Q: What does r2SCAN give for the (001) surface of Sr8Zr7MoO24 (P-1)?
A: The specific surface energy is 1.24 J m-2.

Task: estimate the PBEsol result for Mg2ZnCdSSe3 (Cm) (2 + 2 superlattice).
Answer: ΔEf -0.95 eV/atom

Q: What does r2SCAN give for the (001) face of ZnFeSnO4 (Imma, No. 74) (Zn termination above 2 O and, on the other side, Sn2O4 termination above Zn)?
A: The averaged surface energy E_surf is 1.26 J m-2 and the tensile surface stress averaged over both faces and all in-plane directions is 0.5 N/m.

Q: What does r²SCAN+U give for MgNi2O4 (Cm, No. 8)?
A: The band gap pressure coefficient is -4.8 meV/GPa, the computed band gap volume deformation potential is 0.86 eV, the relative change in magnetic moment per unit volumetric strain, (dM/M)/(dV/V) is 0.73 and the B is 178 GPa.

In the lab, InVO4 (Cmcm) shows a volume of 13.53 Å³/atom (diffraction).
Task: estimate the r2SCAN result for InVO4 (P-1, No. 2).
Answer: volume 11.2 Å^3/atom

Q: What does r²SCAN+rVV10 with HSE06 band edges give for YF3(010) (Pnma) grown on Cs2GeF6(110) (Fm-3m)?
A: The ΔEv (YF3 relative to Cs2GeF6) is 0.577 eV and the ΔEc (YF3 relative to Cs2GeF6) is 2.10 eV.

Task: estimate the PBEsol+DMFT result for MnVSe4 (P2/m, No. 10).
Answer: highest long-lived on-site d-electron moment in the paramagnetic (PM) phase 3.109 Bohr magnetons and max. d-shell μ_inst 3.352 Bohr magnetons

Task: estimate the r²SCAN+rVV10 result for Al4GeSiTe2 (I-42m).
Answer: ΔEf -0.21 eV/atom

Task: estimate the r2SCAN result for Ta5Mo3 (C2/m).
Answer: plasma frequency ωp 5.71 eV, √⟨v_F²⟩ 5.30 ×10⁵ m/s, ρ0 × λ 8.68 ×10⁻¹⁶ Ω m², minimum unscreened plasma frequency 4.77 eV, highest plasma frequency ωp in any direction 6.83 eV and ρλ product along the best axis 6.14 ×10⁻¹⁶ Ω m²

Q: What does r²SCAN+rVV10 give for Ra6TeS5 (C2/m, No. 12)?
A: The distance to the convex hull is 25 meV per atom, the atomisation energy per atom is 4.54 eV/atom, the density is 6.07 g/cc and the formation energy with SOC is -2.214 eV/atom.

Q: What does r2SCAN give for Sr2CaMg3 (P4/mmm, No. 123)?
A: The average atomic basin volume of strontium from Bader analysis is 25.6 Å3, the average atomic basin volume of calcium from Bader analysis is 18.8 Å3 and the average atomic basin volume of magnesium from Bader analysis is 46.9 Å3.

Task: estimate the r2SCAN result for Sr2Pt4AlGe3 (P-4m2, No. 115).
Answer: bulk modulus B 110 GPa